Computed values

Task: estimate the HSE06+BSE result for Rb<sub>2</sub>O<sub>8</sub>IBr (I-4m2).
Answer: binding energy of the first direct exciton 3.176 eV and E<sub>opt</sub> (first bright exciton) 2.902 eV

Task: estimate the HSE06+BSE result for NaAgZn<sub>2</sub>F<sub>6</sub> (P4/mmm).
Answer: binding energy of the first direct exciton 2.449 eV

Task: estimate the HSE06+BSE result for Na<sub>2</sub>CdBr<sub>4</sub> (Cmmm).
Answer: binding energy of the first direct exciton 0.972 eV, E<sub>opt</sub> (first bright exciton) 3.765 eV and refractive index at λ = 589 nm from the Bethe–Salpeter equation 1.949

Task: estimate the HSE06+BSE result for tetragonal SrC2 (I4/mmm) (-1.2% biaxial strain in the (110) plane).
Answer: binding energy of the first direct exciton 0.734 eV and refractive index at λ = 589 nm from the Bethe–Salpeter equation 2.008

Task: estimate the HSE06+BSE result for KLaCl<sub>4</sub> (P4/mmm) (remark: doubtful).
Answer: binding energy of the first direct exciton 1.246 eV, E<sub>opt</sub> (first bright exciton) 4.358 eV and refractive index at λ = 589 nm from the Bethe–Salpeter equation 1.881

Task: estimate the HSE06+BSE result for LiTlCl<sub>2</sub> (Cmcm).
Answer: binding energy of the first direct exciton 0.666 eV, E<sub>opt</sub> (first bright exciton) 4.018 eV and refractive index at λ = 589 nm from the Bethe–Salpeter equation 2.196

When AgCN (R3m) is measured, the refractive index is 1.685 (at 589 nm, in the basal plane).
Task: estimate the HSE06+BSE result for silver cyanide (P6mm).
Answer: binding energy of the first direct exciton 0.721 eV, E<sub>opt</sub> (first bright exciton) 3.453 eV and refractive index at λ = 589 nm from the Bethe–Salpeter equation 2.126

Task: estimate the HSE06+BSE result for wurtzite BeS (P63mc) (at 1.5 GPa).
Answer: binding energy of the first direct exciton 0.432 eV and refractive index at λ = 589 nm from the Bethe–Salpeter equation 2.491